Simulation summary

crystal & theory & calculated smallest direct band-gap energy E$_{g}$,dir [eV] & measured \\
\hline
layered perovskite Ca$_{3}$Ti$_{2}$O$_{7}$ & HSE06 hybrid DFT & 4.11 & band gap = 3.94 eV (single crystal, 300 K, optical absorption) \\